PdPt3Se8 (R-3m), electrons
functional: HSE06 with spin–orbit coupling
Seebeck coefficient (1e+18 cm⁻³ doping, 600 K): -73 μV/K
Seebeck coefficient (1e+19 cm⁻³ doping, 600 K): -93 μV/K
Seebeck coefficient (1e+20 cm⁻³ doping, 600 K): -131 μV/K
Seebeck coefficient (1e+21 cm⁻³ doping, 600 K): -47 μV/K

ScCoH3(100) (Cmcm), t_film = 3.4 Å
functional: HSE06
magnetization M: 0.20 Bohr magnetons per atom

Au8Ag (I4/mmm), -1% uniaxial strain along [110]
functional: HISS
computed VBM–CBM gap: 0.00 eV

ZnCo3Fe8O16 (P-4m2)
functional: r2SCAN+U
B0: 184 GPa

Rb2ZnGeSe4 (I-42m)
functional: r2SCAN+rVV10
u_rms of Se along c at 298 K: 0.110 angstrom
Se RMS displacement ⊥ c at 298 K: 0.118 angstrom

YAu2Zn9 (I41/amd)
functional: r2SCAN
density of states at the Fermi energy including spin-orbit interaction: 0.23 per eV per atom

Sr2AgGe (P21/m)
functional: r2SCAN
real part of the dielectric function at 633 nm: -2.5
imaginary dielectric function ε2(633 nm): 15

C2H5KN3O4PS (P-1), electrons
functional: r2SCAN with spin–orbit coupling
(S²σ/τ)_max at T = 300 K: 6.5 ×10¹⁰ W/(m K² s)
(S²σ/τ)_max at T = 600 K: 7.6 ×10¹⁰ W/(m K² s)
(S²σ/τ)_max at T = 900 K: 7.0 ×10¹⁰ W/(m K² s)

Zr2SiP3 (P-4m2)
functional: r2SCAN
ε″ (interband, 3 eV): 18
ε″ (interband, 5 eV): 14

Pd5Pt2Cu4 (C2/m)
functional: r2SCAN
ε″ (interband, 3 eV): 11
ε″ (interband, 5 eV): 5.3

KNaAgP (P21/m)
functional: r2SCAN+rVV10
electron effective mass mn* (density of states): 0.42 m_e
effective density of states for electrons at T = 300 K: 6.9e+18 per cm³
CB1–CB2 separation: 0.50 eV
hole mass: 0.66 m_e
hole DOS effective mass: 1.0 m_e
VB effective density of states at 300 K: 2.5e+19 per cm³

CsKPdGe2 (P-6m2), +1% biaxial strain in the (10-10) plane
functional: B3LYP
lowest zone-center optical phonon frequency (negative if imaginary): 18.13 cm-1

Y2Nb16C9 (C2/m), intermediate pair
functional: r2SCAN+SOC
remark: doubtful: it includes the strain energy of another functional's geometry
energy of the pair relative to the two isolated defects: -0.177 eV

Nb3Mn2Fe (P4/mmm)
functional: r2SCAN
ε″ (interband, 0.5 eV): 55
ε″ (interband, 0.75 eV): 33
ε″ (interband, 1 eV): 29
ε″ (interband, 1.25 eV): 37
ε″ (interband, 1.5 eV): 39
ε″ (interband, 2 eV): 38

MgSc2Fe (P4/mmm), +2% (001) biaxial strain
functional: r2SCAN
DOS within ~0.2 eV of EF: 0.363 states/eV per atom
mean in-plane stress σ∥ (positive = tensile): 2.798 GPa

HfZr3Rh4 (P4/mmm)
functional: r2SCAN
density of states at the Fermi energy including spin-orbit interaction: 0.93 per eV per atom
cohesive energy Ec including the spin-orbit interaction: 6.29 eV per atom

Ag2O (Fd-3m)
functional: PBEsol
volume per atom: 34.3 Å3/atom
lab value: Ag2O (Pn-3m): volume 17.50 Å³/atom (diffraction)

Ag2Ga2TeSe3 (C2)
functional: r2SCAN with spin–orbit coupling
remark: The undoped crystal's own electrons and holes change the coefficient by 10 μV/K or more up to 10¹⁸ per cm³ at 900 K, and the second set's often at heavier doping and lower temperature too. Those values hang on the gap, and on giving electrons and holes the same relaxation time. r2SCAN usually makes a gap too narrow. HSE06 gives these bands a gap of 1.29 eV
600 K thermoelectric power (TEP) without doping: -478 μV/K
900 K thermoelectric power (TEP) without doping: -341 μV/K

Sr5Sn2As6 (Pbam)
functional: r2SCAN+rVV10
cv at 298 K: 0.278 J/(g K)

ScPd5Ga2 (I4/mmm)
functional: r2SCAN
ρ × λ (worst axis): 35.5 ×10⁻¹⁶ Ω m²

Pr3GeO5(PO4) (P21/c)
functional: r2SCAN
remark: 4f levels left out
pressure derivative of the band gap: 47.2 meV/GPa
computed volume deformation potential of the band gap aV: -4.96 eV
computed logarithmic volume derivative of the minimum direct bandgap: -4.31 eV
B: 105 GPa

Ge3Te2Se (P-3m1), vacant Te site (VTe)
functional: r2SCAN+rVV10 with HSE06 band edges
remark: further charges may be stable
trap level Et − Ev (0/+2): 0.09 eV
trap depth Ec − Et (0/+2): 0.34 eV

perovskite YGaO3 (Pnma), H in an interstitial position (H_{i}), at the chemical potential limit most favorable to the defect
functional: r2SCAN with HSE06 band edges
formation energy in the +1 charge state with the Fermi level at the valence band maximum: -1.72 eV
formation energy in the -1 charge state with the Fermi level at the valence band maximum: 7.71 eV

CoSO4·4H2O (P21/c)
functional: r2SCAN+U+rVV10
average on-site plus induced spin moment μs per Co: 3 μ_B

La4PdZn3 (P4/mmm)
functional: r2SCAN
B0: 54 GPa

PrSi2P6 (Cmc21)
functional: r2SCAN
Pr 5d orbital occupancy per atom: 1.9
DOS-weighted average of E − E_VBM over occupied Pr 5d states: -2.67 eV
Si 3p orbital occupancy per atom: 2.4
P 3p orbital occupancy per atom: 3.6
DOS-weighted average of E − E_VBM over occupied P 3p states: -3.50 eV

Mg2Ga3CrS8 (R-3m)
functional: r2SCAN
formation energy relative to the convex hull: 93 meV/atom
cohesive energy of the solid: 3.82 eV per atom
D_calc: 3.47 g/cc

V3FePd12 (P4/mmm)
functional: r2SCAN
E_f: -0.25 eV per atom

NiBrF2 (R-3m)
functional: r2SCAN+U+rVV10
E_f: -1.50 eV per atom

C22H14 (P21)
functional: r2SCAN+rVV10 with HSE06 band edges
p-type Fermi-level pinning energy relative to the valence band maximum: -0.75 eV

Sr3Th2NpN6 (C2/m)
functional: HSE06
computed minimum vertical gap between the valence and conduction bands: 1.27 eV

Sn3AsO4F3 (R3)
functional: SCAN+rVV10
computed VBM–CBM gap: 3.99 eV